r²SCAN predicts that orthorhombic LaNiGa2 (Cmcm, no. 63) (remark: metallic, and in good metals electrons carry most of the heat) has a Wiedemann–Franz electronic thermal conductivity at 300 K of 25 W/(m·K), a bulk modulus divided by modulus of rigidity of 2.22, a longitudinal wave velocity of 4.37 km s⁻¹, a transverse sound velocity of 2.32 km s⁻¹, a v_m of 2.59 km s⁻¹, a Debye temperature of 288 K and an amorphous limit of the lattice thermal conductivity of 0.70 W/(m·K). In experiments on LaNiGa2 (Cmcm), the Debye temperature is 294 K (polycrystal, calorimetric, C/T = γ + βT² fit just above Tc).

r²SCAN predicts that tetragonal Ca2Pt4AgSb3 (P-4m2, no. 115) has a width of the energy range where the principal components of Re ε differ in sign of 0.00 eV and a mean imaginary part of the interband dielectric function from 800 to 2500 nm of 22.

optPBE-vdW predicts that the neutral point defect Ge_Ag (site 3 of 3) in tetragonal Sr2Ag4SnGe3 (P-4m2, no. 115) (periodic cell with 30 atoms) has a DOS near E_F (about ±0.4 eV) of 0.396 states/eV per atom.

r²SCAN gives WFeRhIr (I-4m2) a μ_0M of 0.58 T and an electron spin polarisation at ε_F of -24 %.

r²SCAN gives Hf6NbRh5 (Immm) a formation enthalpy of -0.76 eV per atom.

HSE gives the point defect Vac_Na in cubic NaBa4Sb3O12 (Im-3m, no. 229) (remark: further charges may be stable) a donor level (0/+1) above E_v of 0.07 eV, a donor level (0/+1) below E_c of 3.51 eV, an acceptor level (−1/0) above E_v of 0.43 eV and an acceptor level (−1/0) below E_c of 3.15 eV.

HSE06 with spin–orbit coupling gives holes in triclinic CeHf3O8 (P-1, no. 2) a maximum PF/τ at 300 K of 10 ×10¹⁰ W/(m K² s), a maximum PF/τ at 600 K of 14 ×10¹⁰ W/(m K² s) and a maximum PF/τ at 900 K of 16 ×10¹⁰ W/(m K² s).

r2SCAN with spin–orbit coupling gives Ti6FeCo (I4/mmm) an orbital contribution to the Co magnetic moment with spins oriented along the c axis of 0.040 Bohr magnetons and a cobalt orbital moment m_orb for S ∥ a of 0.041 Bohr magnetons.

r2SCAN+rVV10 with HSE06 band edges gives interstitial Li in O1-NiO2 (P-3m1) (in equilibrium with the phases into which the crystal would decompose) a formation energy at the VBM for charge state +1 of -1.44 eV and a formation energy at the VBM for charge state 0 of 0.96 eV.

r2SCAN+rVV10 predicts that amorphous SnGaInZnOx (Sn:Ga:In:Zn = 54:23:14:9) (remark: a learned potential made the glass; this method failed its lab check; its conductivities tend to be low) has an Allen–Feldman thermal conductivity κ_AF at T = 100 K of 0.455 W/(m·K), an Allen–Feldman thermal conductivity κ_AF at T = 150 K of 0.608 W/(m·K), an Allen–Feldman thermal conductivity κ_AF at T = 200 K of 0.715 W/(m·K), an Allen–Feldman thermal conductivity κ_AF at T = 250 K of 0.789 W/(m·K), an Allen–Feldman thermal conductivity κ_AF at T = 400 K of 0.906 W/(m·K) and an Allen–Feldman thermal conductivity κ_AF at T = 500 K of 0.942 W/(m·K).

HSEsol gives a (100)-oriented surface of tetragonal AgCuIn2Se4 (I-42m, no. 121) (14.8 Å slab) an E_vac − E_VBM of 6.22 eV.

r²SCAN predicts that PdPtZn (Cmcm) has a ħω_p (intraband, unscreened) of 6.78 eV, a lowest unscreened intraband plasma energy over electric-field directions of 6.67 eV, a localised surface plasmon Q factor (−ε_1/ε_2) for 633 nm light of 0.43, a solar energy absorption of an opaque layer of 33 %, a VLT (10 nm film) of 27 % and a width of the energy range where the principal components of Re ε differ in sign of 0.00 eV.

GGA-PBEsol gives the (010) surface of Ir6Zn5Ge (Cmmm) (6.4 Å film) a DOS near E_F (about ±0.2 eV) of 0.813 states/eV per atom.

r²SCAN predicts that a (01-12)-oriented surface of rhombohedral CaCN2 (R-3m, no. 166) has a surface energy σ of 0.49 J m-2.

r²SCAN predicts that monoclinic Li2MnNpS4 (P2/m, no. 10) has an electron effective mass along b of 3.2 m0 and a m_e* along c of 12 m0.

DFT-LDA predicts that rhombohedral PtIr2Si4 (R-3m, no. 166) (under 3 GPa pressure) has a DOS near E_F (about ±0.2 eV) of 0.330 states/eV per atom.

r²SCAN predicts that Na4Nd3TmS8 (R-3m) has a hull distance of 8 meV atom⁻¹ and a mass density of 4.14 g/cm^3.

r²SCAN gives a (100)-oriented surface of orthorhombic V2P (Pnma, no. 62) (terminated by V over 2 P) a work function φ of 3.41 eV.

r²SCAN predicts that hexagonal TiAl12 (P6_3/m, no. 176) has a formation enthalpy of -0.04 eV per atom.

HSE gives the point defect Zn_Ag in monoclinic AgZnGaTe3 (Cm, no. 8) a donor level (0/+1) above E_v of 0.96 eV and a donor level (0/+1) below E_c of 0.01 eV.

r²SCAN gives trigonal Sc3GeS2 (P-3m1, no. 164) an elastic constant C11 of 162 GPa, an elastic constant C12 of 47.9 GPa, an elastic constant C13 of 58.6 GPa, an elastic constant C33 of 153 GPa, an elastic constant C44 of 74.0 GPa and an elastic constant C14 of 16.5 GPa.

r2SCAN+D3(BJ) predicts that trigonal HfSSe (P3m1, no. 156) (under biaxial strain of -0.8% in the (0001) plane) has a lowest zone-center optical phonon frequency (negative if imaginary) of 18.36 cm^-1.

r2SCAN+rVV10 gives GaSb(110) (F-43m) with an AlNbO4(110) (C2/m) overlayer a work of separation of 0.66 J m-2, a smallest cross-interface atomic separation of 1.95 Å and an interface dipole potential of -0.13 eV.

r2SCAN+rVV10 with independent particles and HSE06's gap gives LiCu4B9C12N9I5 (P1) (gap: HSE06, wavelength: 589, thickness: 500) a spread of the absorption onset energy E_onset between polarisations of 2.22 eV, an absorption coefficient at 589 nm of 4.64 per μm, a maximum theoretical power conversion efficiency (PCE) of a solar absorber layer 500 nm thick of 30.4 % and an independent-particle electronic dielectric constant of 6.43.

r²SCAN predicts that monoclinic Sr2Ag2Sn (C2/c, no. 15) has a formation enthalpy of -0.49 eV per atom.

r²SCAN gives orthorhombic CoIr3Si2 (Pmc2_1, no. 26) a magnitude of the Co spin magnetic moment with spin-orbit coupling of 1.55 Bohr magnetons.

r2SCAN+rVV10 with HSE06 band edges gives the point defect Vac_Se in orthorhombic Hg4SeS3 (Pmn2_1, no. 31) (at the defect's most favorable μ limit) (remark: further charges may be stable) a midgap formation energy of 0.07 eV.

r²SCAN predicts that orthorhombic Sr3In11 (Immm, no. 71) has a √⟨u²⟩ per Cartesian component for Sr at 0 K of 0.050 Å and a √⟨u²⟩ per Cartesian component for In at 0 K of 0.047 Å.

r²SCAN gives rhombohedral Co2NiGe2 (R3m, no. 160) (under 8 GPa pressure) a lowest zone-center optical phonon frequency (negative if imaginary) of 144.9 cm^-1.

r²SCAN predicts that amorphous Sb28Ge10Se52S10 (remark: a learned potential made the glass) has a total dielectric constant (electronic + ionic) of 18.1.

HSE predicts that Mg7V9O16 (P-1) has a formation enthalpy of -2.62 eV per atom.

r2SCAN+rVV10 predicts that rhombohedral FrPrTe2 (R-3m, no. 166) has a formation enthalpy of -1.65 eV per atom.